{"compound": "rock salt barium telluride", "system": "at 2 GPa", "measured": "BaTe (Fm-3m) at ambient pressure: volume = 42.62 Å³/atom (diffraction)", "method": "PBE+D3(BJ)", "mean atomic volume [Å^3/atom]": 39.9}